Simulation summary

Experiment gives CoLaO3 (R-3c) a formation enthalpy of -1232 kJ/mol (powder, 298.15 K, acid solution calorimetry). With GGA-PBEsol, we obtain for rhombohedral perovskite CoLaO<sub>3</sub> a ΔE<sub>f</sub> of -2.4 eV per atom.
Calculations on AuMgNaF<sub>6</sub> (P312) with vdW-DF-C09 yield a ΔE<sub>f</sub> of -2.3 eV per atom.
With r²SCAN, we obtain for LiCa2HgF8 (P-1) a ΔE<sub>f</sub> of -3.0 eV per atom.
Calculations on NpLaLi<sub>2</sub>O<sub>6</sub> (R-3) with r²SCAN yield a ΔE<sub>f</sub> of -2.9 eV per atom.